* sodium yttrium oxide (C2/c): r²SCAN electron effective mass for density of states calculations 1.7 m_0, effective density of states in the conduction band at 300 K 5.6e+19 cm⁻³, energy separation between the two lowest conduction bands 0.00 eV, mh* 4.3 m_0, hole DOS mass mdh 7.0 m_0, effective valence band density of states (300 K) 4.6e+20 cm⁻³
* Lu3C (Immm): PET-OMat-S (machine-learned potential) min. optical phonon freq. at Γ (imag. as negative) 90.96 cm-1
* (101)-oriented Na2ZnS2 surface (Ibam), Na termination above S, from the bulk band edges: HSE06 surface electron affinity χ 2.42 eV
* NbCrPd6 (P4/mmm): r2SCAN+SOC magneto-crystalline anisotropy energy density K_MCA 0.21 MJ/m³, MAE 0.16 meV per magnetic atom
* La3Au3Bi4 (I-43d), absolute temperature 300 K: r2SCAN+rVV10 Λ_median of heat-carrying phonons 62 nm, thermal-conductivity-weighted median phonon group velocity 1.7 km s⁻¹, median relaxation time of heat-carrying phonons 25 ps
* K2CeSbSe4 (P2/m): r2SCAN+rVV10 shifted to the HSE06 gap calculated E_onset − Eg 1.23 eV, lowest photon energy with direct absorption coefficient α_dir ≥ 10 μm⁻¹ 3.78 eV, coefficient of direct absorption for 589 nm light 0.71 per μm, η_max of an ideal 0.5 μm thick solar cell (direct transitions only) 10.4 %
* Si-Sr-B-O glass (cation ratio Si:Sr:B = 40:40:20): r2SCAN+rVV10 (remark: a learned potential made the glass) mass per unit volume 3.350 g/cc, Young's modulus 57.547 GPa, mean cationic coordination number ⟨CN⟩ 4.933, mean nearest-neighbour bond distance 2.123 Å, energy of formation -3.074 eV per atom
* Sr2Bi (I4/mmm): r2SCAN+SOC (remark: The undoped crystal's own electrons and holes change the coefficient by 10 μV/K or more up to 10²⁰ per cm³ at 300 K, up to 10²¹ at 600 K and up to 10²¹ at 900 K, and the second set's often at heavier doping and lower temperature too. Those values, of which some even have their sign reversed, hang on the overlap, and on giving electrons and holes the same relaxation time. r2SCAN can close a real gap. HSE06 gives these bands no gap) intrinsic a-axis conductivity normalised by the relaxation time τ at 300 K 23 ×10¹⁸ per Ω m s, intrinsic a-axis conductivity normalised by the relaxation time τ at 600 K 30 ×10¹⁸ per Ω m s, intrinsic a-axis conductivity normalised by the relaxation time τ at 900 K 35 ×10¹⁸ per Ω m s, intrinsic c-axis conductivity normalised by the relaxation time τ at 300 K 3.2 ×10¹⁸ per Ω m s, intrinsic c-axis conductivity normalised by the relaxation time τ at 600 K 3.2 ×10¹⁸ per Ω m s, intrinsic c-axis conductivity normalised by the relaxation time τ at 900 K 3.4 ×10¹⁸ per Ω m s
* amorphous Zn39Sn34Ga27 oxide: r2SCAN+rVV10 (remark: a learned potential made the glass) mass per unit volume 6.029 g/cc, Young's modulus 120.900 GPa, mean cationic coordination number ⟨CN⟩ 4.988, mean nearest-neighbour bond distance 2.002 Å, energy of formation -1.769 eV per atom
* Ga7AlP8 (F-43m): r²SCAN formation energy relative to the convex hull 2 meV per atom, E_coh per atom 3.71 eV per atom, crystal density 3.90 g/cc
* CaGe(BO3)2 (R-3), Ge-on-B antisite defect (Ge(B)): r2SCAN with HSE06 band edges zero-phonon energy for hole capture at a centre of charge -1 4.66 eV, Franck-Condon shift dFC for capture of a hole by a center of charge -1 1.57 eV, avg. phonon energy (h⁺ capture at q = -1) 65 meV, classical barrier for nonradiative hole capture in charge state -1 1.52 eV, emission peak energy for radiative hole capture in charge state -1 3.09 eV, FWHM at 300 K of the luminescence from hole capture by a centre of charge -1 0.82 eV
* In-Al-Zn-O glass (cation ratio In:Al:Zn = 57:35:8): r²SCAN (remark: a learned potential made the glass) static dielectric constant ε0 14.155
* P4/mcc NbTe4(100) on Fd-3m C(111): r2SCAN+rVV10 minimum distance across the interface d_min 2.20 Å
* WNi8 (I4/mmm): LDA DOS near EF (about ±0.2 eV) 1.200 states/eV per atom
* Mg3HfIn4 (I4/mmm): r²SCAN D(EF) 0.40 per eV per atom
* Mn3Pt2 (P4/mmm), [100] axis strained uniaxially by -1%: PBEsol (remark: not the ground state; doubtful; without LO-TO splitting) highest phonon wavenumber at q = 0 (without LO–TO splitting) 261 cm-1
* LiBaBi (P-6m2): HSE06@PBE calculated minimum direct energy gap 0.923 eV
* film of tetragonal Ba2Nb5O9(001) on rhombohedral TlBiS2(10-14): r2SCAN+rVV10 minimum distance across the interface d_min 2.60 Å
* BaCd2As2 (I4/mmm): HSE06+D3 calculated direct band gap 0.45 eV, calculated electronic band gap Eg with SOC included 0.19 eV, crystal density 6.84 g/cc, ΔE vs. competing phases 48 meV per atom; vs lab value: BaCd2As2 (P-3m1): band gap 0.73 eV (powder, photoluminescence)
* Cu2ZnSiSeS3 (Cm): r²SCAN second-order elastic constant C44 50.7 GPa, second-order elastic constant C55 48.6 GPa, second-order elastic constant C66 23.1 GPa, second-order elastic constant C15 -0.8 GPa, second-order elastic constant C25 -0.6 GPa, second-order elastic constant C35 -0.3 GPa
* tungsten(VI) oxytetrabromide (I4): r²SCAN (remark: signs depend on the cell's orientation) d33 coefficient for second-harmonic generation -22.0 pm/V, d31 coefficient for second-harmonic generation -12.9 pm/V
* Mg4Ag2Zn3 (P-3m1): r²SCAN real part of the dielectric constant at a wavelength of 633 nm -29, imaginary part of the relative permittivity at 633 nm 29
* chromium oxide hydroxide (Pmn21): r2SCAN+U frequency of the highest phonon mode 2682 cm-1, highest longitudinal-optic mode frequency at the Brillouin zone centre 2682 cm-1, average phonon wavenumber 727 cm-1, Debye temperature ΘD based on the mean phonon frequency ⟨ω⟩ 1394 K, width of the largest phonon bandgap 1053 cm-1, zero-point energy 135.2 meV per atom
* SrNiSi2 (R-3m), (10-10) surface, 4.5 Å film: r²SCAN work function 3.33 eV